Crystal & Space group & System & Functional & Result & experiment \\
\hline
TiNiSi$_2$ & P4/nmm & - & DFT (PBEsol) & wavenumber of the lowest-lying optical phonon at the Brillouin zone centre (negative if imaginary) 155.0 cm-1; orientation-averaged linear thermal expansion coefficient α$_L$(300 K) 9.141 ppm/°C; average Grüneisen parameter at 300 K 1.421; heat capacity C$_p$ at 300 K 89.48 J/(mol K); absolute entropy at 298.15 K 90.20 J/(mol K) & - \\
Sc4AlN5 & I4/m & - & DFT (PBEsol) & wavenumber of the lowest-lying optical phonon at the Brillouin zone centre (negative if imaginary) 103.9 cm-1; orientation-averaged linear thermal expansion coefficient α$_L$(300 K) 9.768 ppm/°C; linear thermal expansion coefficient perpendicular to the c axis at 300 K 6.311 ppm/°C; linear thermal expansion coefficient parallel to the c axis at 300 K 16.68 ppm/°C; average Grüneisen parameter at 300 K 2.192; heat capacity C$_p$ at 300 K 190.9 J/(mol K) & - \\
alpha-SnS & Pnma & at 4.5 GPa & PET-OMAD-S (machine-learned potential) & wavenumber of the lowest-lying optical phonon at the Brillouin zone centre (negative if imaginary) 32.04 cm-1; orientation-averaged linear thermal expansion coefficient α$_L$(300 K) 10.37 ppm/°C; average Grüneisen parameter at 300 K 1.107; heat capacity C$_p$ at 300 K 47.76 J/(mol K); absolute entropy at 298.15 K 74.14 J/(mol K) & SnS (Pnma) at ambient pressure: heat capacity = 49.25 J/(mol K) (298 K), standard entropy = 77 J/(mol K) (298.15 K, evaluated compilation); SnS (α, Pnma) at ambient pressure: linear thermal expansion coefficient = 14.1 10⁻⁶/K (300 K, average over axes) \\
ZrNbCN & P4/mmm & - & PET-OMAD-S (machine-learned potential) & wavenumber of the lowest-lying optical phonon at the Brillouin zone centre (negative if imaginary) 180.2 cm-1; orientation-averaged linear thermal expansion coefficient α$_L$(300 K) 5.992 ppm/°C; linear thermal expansion coefficient perpendicular to the c axis at 300 K 7.051 ppm/°C; linear thermal expansion coefficient parallel to the c axis at 300 K 3.876 ppm/°C; average Grüneisen parameter at 300 K 1.669; heat capacity C$_p$ at 300 K 77.28 J/(mol K) & - \\
GaAl$_3$PN$_3$ & Pm & - & DFT (r2SCAN) & wavenumber of the lowest-lying optical phonon at the Brillouin zone centre (negative if imaginary) 161.1 cm-1; orientation-averaged linear thermal expansion coefficient α$_L$(300 K) 3.583 ppm/°C; average Grüneisen parameter at 300 K 0.748; heat capacity C$_p$ at 300 K 139.92 J/(mol K); absolute entropy at 298.15 K 114.00 J/(mol K) & - \\
half-Heusler LiAlSn & - & - & DFT (PBEsol) & wavenumber of the lowest-lying optical phonon at the Brillouin zone centre (negative if imaginary) 260.1 cm-1; orientation-averaged linear thermal expansion coefficient α$_L$(300 K) 14.38 ppm/°C; average Grüneisen parameter at 300 K 1.189; heat capacity C$_p$ at 300 K 68.94 J/(mol K); absolute entropy at 298.15 K 89.19 J/(mol K) & - \\
MoPt & P4/mmm & - & DFT (PBEsol) & wavenumber of the lowest-lying optical phonon at the Brillouin zone centre (negative if imaginary) 136.5 cm-1; orientation-averaged linear thermal expansion coefficient α$_L$(300 K) 8.554 ppm/°C; linear thermal expansion coefficient perpendicular to the c axis at 300 K 10.16 ppm/°C; linear thermal expansion coefficient parallel to the c axis at 300 K 5.330 ppm/°C; average Grüneisen parameter at 300 K 2.866; heat capacity C$_p$ at 300 K 49.96 J/(mol K) & - \\
Al$_2$STe$_2$ & Imm2 & - & DFT (r2SCAN) & wavenumber of the lowest-lying optical phonon at the Brillouin zone centre (negative if imaginary) 77.57 cm-1; orientation-averaged linear thermal expansion coefficient α$_L$(300 K) 8.681 ppm/°C; average Grüneisen parameter at 300 K 0.485; heat capacity C$_p$ at 300 K 112.65 J/(mol K); absolute entropy at 298.15 K 166.00 J/(mol K) & - \\